r2SCAN, harmonic predicts that NaGeO(AsO4) [C2/c] has an upper bound over lower bound of the lowest forbidden phonon frequency range (DFT-r2SCAN, 1 if there is none) of 1.21, a zero-point vibrational energy (ZPVE) from the r2SCAN meta-GGA of 75.1 meV atom⁻¹ and a lattice vibrational entropy (r2SCAN, T = 298 K) of 140.0 J/(mol K). r2SCAN, harmonic gives willemite-II Si₃N₄ an upper bound over lower bound of the lowest forbidden phonon frequency range (DFT-r2SCAN, 1 if there is none) of 1.19, a zero-point vibrational energy (ZPVE) from the r2SCAN meta-GGA of 115.6 meV atom⁻¹ and a lattice vibrational entropy (r2SCAN, T = 298 K) of 56.7 J/(mol K). In the lab, Si3N4 (phase not stated) shows a standard entropy of 64.2 J/(mol K) (298.15 K). r2SCAN, harmonic predicts that hexagonal YPd₃H [P6₃/mmc] has an upper bound over lower bound of the lowest forbidden phonon frequency range (DFT-r2SCAN, 1 if there is none) of 3.43, a zero-point vibrational energy (ZPVE) from the r2SCAN meta-GGA of 56.2 meV atom⁻¹ and a lattice vibrational entropy (r2SCAN, T = 298 K) of 155.5 J/(mol K). r2SCAN+rVV10, harmonic predicts that Nb3Te4 [P63/m] (element: Te) has an upper bound over lower bound of the lowest forbidden phonon frequency range (DFT-r2SCAN, 1 if there is none) of 1, a zero-point vibrational energy (ZPVE) from the r2SCAN meta-GGA of 27.1 meV atom⁻¹, a lattice vibrational entropy (r2SCAN, T = 298 K) of 256.9 J/(mol K), a r2SCAN Te-projected mean phonon frequency ⟨ω⟩ of 129 1/cm, a r²SCAN average force constant of tellurium of 143 N/m and a square root of the one-axis MSD of tellurium atoms at 0 K calculated with the r²SCAN functional of 0.0351 Å. r2SCAN, harmonic predicts that rhombohedral NaMgI₃ [R3̄] has an upper bound over lower bound of the lowest forbidden phonon frequency range (DFT-r2SCAN, 1 if there is none) of 1.2, a zero-point vibrational energy (ZPVE) from the r2SCAN meta-GGA of 19.1 meV atom⁻¹ and a lattice vibrational entropy (r2SCAN, T = 298 K) of 234.5 J/(mol K). r2SCAN, harmonic gives NaCl-type ThS an upper bound over lower bound of the lowest forbidden phonon frequency range (DFT-r2SCAN, 1 if there is none) of 2.68, a zero-point vibrational energy (ZPVE) from the r2SCAN meta-GGA of 34.2 meV atom⁻¹, a lattice vibrational entropy (r2SCAN, T = 298 K) of 68.6 J/(mol K) and a harmonic heat capacity at 298 K by r2SCAN of 46.0 J/(mol K). In experiments on it, the standard entropy is 69.8 J/(mol K) (298.15 K) and the heat capacity is 47.72 J/(mol K) (298.15 K, adiabatic calorimetry). r2SCAN+rVV10, harmonic gives trigonal GaAlCl₆ [P312] an upper bound over lower bound of the lowest forbidden phonon frequency range (DFT-r2SCAN, 1 if there is none) of 1.13, a zero-point vibrational energy (ZPVE) from the r2SCAN meta-GGA of 39.3 meV atom⁻¹ and a lattice vibrational entropy (r2SCAN, T = 298 K) of 232.8 J/(mol K). r2SCAN+rVV10, harmonic predicts that tetragonal Cs₂PdBr₄ [P4/mmm] has an upper bound over lower bound of the lowest forbidden phonon frequency range (DFT-r2SCAN, 1 if there is none) of 1.3, a zero-point vibrational energy (ZPVE) from the r2SCAN meta-GGA of 17.9 meV atom⁻¹ and a lattice vibrational entropy (r2SCAN, T = 298 K) of 347.2 J/(mol K). r2SCAN, harmonic gives zircon-type TaBO₄ an upper bound over lower bound of the lowest forbidden phonon frequency range (DFT-r2SCAN, 1 if there is none) of 1.04, a zero-point vibrational energy (ZPVE) from the r2SCAN meta-GGA of 101.3 meV atom⁻¹, a lattice vibrational entropy (r2SCAN, T = 298 K) of 70.2 J/(mol K) and a harmonic heat capacity at 298 K by r2SCAN of 88.8 J/(mol K). r2SCAN, harmonic predicts that tetragonal NaCuH₃ [I4/mcm] has an upper bound over lower bound of the lowest forbidden phonon frequency range (DFT-r2SCAN, 1 if there is none) of 1, a zero-point vibrational energy (ZPVE) from the r2SCAN meta-GGA of 116.5 meV atom⁻¹ and a lattice vibrational entropy (r2SCAN, T = 298 K) of 68.5 J/(mol K). r2SCAN, harmonic predicts that cubic LiPtAl₂ [Fm3̄m] has an upper bound over lower bound of the lowest forbidden phonon frequency range (DFT-r2SCAN, 1 if there is none) of 1.47, a zero-point vibrational energy (ZPVE) from the r2SCAN meta-GGA of 48.4 meV atom⁻¹ and a lattice vibrational entropy (r2SCAN, T = 298 K) of 99.6 J/(mol K).